At the GGA-PBEsol level, NiO (P42/mmc) shows a shear modulus (VRH average) of 57.16 GPa, a Hill-averaged Young's modulus of 157.3 GPa, a c11 of 301.6 GPa, a c12 of 106.0 GPa, a c13 of 177.6 GPa and a c33 of 462.8 GPa. When NiO (Fm-3m) is measured, the shear modulus is 84 GPa (298 K, fully dense) and the Young's modulus is 231.9 GPa (single crystal, 298 K).
At the EAM (force field) level, Co₃Pd (P6̄m2, no. 187) shows a shear modulus (VRH average) of 56.89 GPa, a Hill-averaged Young's modulus of 154.2 GPa, a c11 of 258.7 GPa, a c12 of 157.5 GPa, a c13 of 121.3 GPa and a c33 of 282.0 GPa.
According to PET-OMat-S (machine-learned potential), K₂GaO₂F (P3̄m1, no. 164) has a shear modulus (VRH average) of 31.01 GPa, a Hill-averaged Young's modulus of 82.04 GPa, a c11 of 109.6 GPa, a c12 of 76.16 GPa, a c13 of 39.38 GPa and a c33 of 166.5 GPa.
According to PET-OMat-S+D3(BJ) (machine-learned potential), BeZnSn₂As₄ (I4̄, no. 82) has a shear modulus (VRH average) of 33.74 GPa, a Hill-averaged Young's modulus of 85.77 GPa, a c11 of 90.48 GPa, a c12 of 49.36 GPa, a c13 of 46.88 GPa and a c33 of 94.30 GPa.
According to GGA-PBEsol, BeZnS₂ (Pmn2₁, no. 31) has a shear modulus (VRH average) of 47.17 GPa, a Hill-averaged Young's modulus of 119.7 GPa, a highest Gamma-point phonon wavenumber of the calculated cell of 587.9 cm^-1, a Voigt-Reuss-Hill Poisson ratio ν_VRH of 0.269, a longitudinal sound velocity v_l (polycrystalline) of 6.553 km/s and a polycrystalline transverse sound velocity of 3.682 km/s.
According to MEAM (force field), MnFeNi₂ (Pmmm, no. 47) (remark: not the ground state) has a shear modulus (VRH average) of 69.28 GPa, a Hill-averaged Young's modulus of 183.4 GPa, a Voigt-Reuss-Hill Poisson ratio ν_VRH of 0.324, a longitudinal sound velocity v_l (polycrystalline) of 5.706 km/s, a polycrystalline transverse sound velocity of 2.913 km/s and an elastic-constant Debye temperature T_D of 429.2 K.
According to Stillinger-Weber (force field), Zn₈SeTe₇ (Pmm2, no. 25) has a shear modulus (VRH average) of 22.65 GPa, a Hill-averaged Young's modulus of 60.05 GPa, a Voigt-Reuss-Hill Poisson ratio ν_VRH of 0.326, a longitudinal sound velocity v_l (polycrystalline) of 3.950 km/s, a polycrystalline transverse sound velocity of 2.008 km/s and an elastic-constant Debye temperature T_D of 221.6 K.
At the GGA-PBEsol level, Cs₂NaFeF₆ (Fm3̄m, no. 225) shows a shear modulus (VRH average) of 20.56 GPa, a Hill-averaged Young's modulus of 52.71 GPa, a c11 of 61.25 GPa, a c12 of 29.77 GPa, a c44 of 24.59 GPa and a maximum spin magnetic moment on a single atom of 4.039 μ_B.
At the SevenNet-l3i5 (machine-learned potential) level, PdAuSn₂ (P3̄m1, no. 164) (at 2 GPa) shows a shear modulus (VRH average) of 17.23 GPa, a Hill-averaged Young's modulus of 48.70 GPa, a c11 of 110.7 GPa, a c12 of 90.86 GPa, a c13 of 75.41 GPa and a c33 of 133.6 GPa.
According to GAM, RbTlSc₂Se₄ (P6̄m2, no. 187) (using the RbTlSc₂S₄ cell parameters) has a shear modulus (VRH average) of 30.72 GPa, a Hill-averaged Young's modulus of 79.67 GPa, a c11 of 95.94 GPa, a c12 of 43.56 GPa and a c13 of 48.86 GPa.
At the Stillinger-Weber (force field) level, Zn3S2Te (P3m1) shows a shear modulus (VRH average) of 36.89 GPa, a Hill-averaged Young's modulus of 99.13 GPa, a c11 of 190.3 GPa, a c12 of 94.87 GPa, a c13 of 68.93 GPa and a c33 of 131.0 GPa.
At the PET-MAD-S 1.6 (machine-learned potential) level, KNaTe (P4/nmm, no. 129) shows a shear modulus (VRH average) of 10.62 GPa, a Hill-averaged Young's modulus of 26.68 GPa, a c11 of 36.79 GPa, a c12 of 5.15 GPa, a c13 of 13.11 GPa and a c33 of 27.72 GPa.
According to PET-MAD-S 1.6 (machine-learned potential), SnGe4Se2Te3 (R3m) (remark: doubtful: it relaxed to a cell whose proportions differ from the given one's by over 8%) has a shear modulus (VRH average) of 21.62 GPa, a Hill-averaged Young's modulus of 51.98 GPa, a c11 of 76.91 GPa, a c12 of 18.02 GPa, a c13 of 20.11 GPa and a c33 of 26.45 GPa.
At the PET-OMat-S (machine-learned potential) level, CuBiS (P1) shows a shear modulus (VRH average) of 8.15 GPa, a Hill-averaged Young's modulus of 22.34 GPa, a Voigt-Reuss-Hill Poisson ratio ν_VRH of 0.371, a longitudinal sound velocity v_l (polycrystalline) of 2.373 km/s, a polycrystalline transverse sound velocity of 1.075 km/s and an elastic-constant Debye temperature T_D of 125.2 K.
At the r²SCAN level, MgTiCl₆ (R3̄, no. 148) shows a shear modulus (VRH average) of 22.65 GPa, a Hill-averaged Young's modulus of 53.61 GPa, a c11 of 51.21 GPa, a c12 of 6.29 GPa and a c13 of 19.25 GPa.
According to PET-OMAD-S (machine-learned potential), BaPtSe (P6₃/mmc, no. 194) has a shear modulus (VRH average) of 29.78 GPa, a Hill-averaged Young's modulus of 78.14 GPa, a c11 of 131.9 GPa, a c12 of 73.77 GPa, a c13 of 40.39 GPa and a c33 of 82.78 GPa.
At the GGA-PBEsol level, ZrSiC₂ (P3m1, no. 156) shows a shear modulus (VRH average) of 52.08 GPa, a Hill-averaged Young's modulus of 141.3 GPa, a c11 of 270.2 GPa, a c12 of 93.91 GPa and a c13 of 132.0 GPa.
At the PET-OMat-S (machine-learned potential) level, MnFeIr₂ (I4̄m2, no. 119) shows a shear modulus (VRH average) of 183.8 GPa, a Hill-averaged Young's modulus of 450.4 GPa, a c11 of 473.6 GPa, a c12 of 226.3 GPa, a c13 of 162.9 GPa and a c33 of 420.1 GPa.
At the r²SCAN level, monoclinic calcium acetylide-II shows a shear modulus (VRH average) of 18.29 GPa, a Hill-averaged Young's modulus of 49.50 GPa, a Voigt-Reuss-Hill Poisson ratio ν_VRH of 0.353, a longitudinal sound velocity v_l (polycrystalline) of 6.041 km/s and a polycrystalline transverse sound velocity of 2.879 km/s.
According to PET-OMAD-S (machine-learned potential), Cu₃AuIn₈ (Pm3̄m, no. 221) has a shear modulus (VRH average) of 23.81 GPa, a Hill-averaged Young's modulus of 63.77 GPa, a highest Gamma-point phonon wavenumber of the calculated cell of 170.8 cm^-1, a mixing energy relative to AuIn₂ and CuIn₂ in the Fm3̄m structure of 4.788 meV atom⁻¹, a Voigt-Reuss-Hill Poisson ratio ν_VRH of 0.339 and a longitudinal sound velocity v_l (polycrystalline) of 3.379 km/s.
According to PET-OMat-S+D3(BJ) (machine-learned potential), Mg3Hg3Se5Te (P3m1) has a shear modulus (VRH average) of 12.84 GPa, a Hill-averaged Young's modulus of 35.21 GPa, a c11 of 67.75 GPa, a c12 of 36.95 GPa, a c13 of 32.93 GPa and a c33 of 69.23 GPa.
At the PET-OMAD-S (machine-learned potential) level, Mg₃Y₃CuSi₂ (P6̄2m, no. 189) shows a shear modulus (VRH average) of 48.07 GPa, a Hill-averaged Young's modulus of 116.5 GPa, a c11 of 122.3 GPa, a c12 of 24.20 GPa, a c13 of 52.50 GPa and a c33 of 104.2 GPa.
According to PET-MAD-S 1.6 (machine-learned potential), Ti₃MoC₃N (R3m, no. 160) has a shear modulus (VRH average) of 160.6 GPa, a Hill-averaged Young's modulus of 399.9 GPa, a c11 of 463.6 GPa, a c12 of 152.5 GPa, a c13 of 170.0 GPa and a c33 of 437.8 GPa.
At the GGA-PBEsol level, Hg₃Be₃Se₄Te₂ (P3m1, no. 156) shows a shear modulus (VRH average) of 21.24 GPa, a Hill-averaged Young's modulus of 56.40 GPa, a c11 of 74.93 GPa, a c12 of 36.11 GPa, a c13 of 40.27 GPa and a c33 of 119.5 GPa.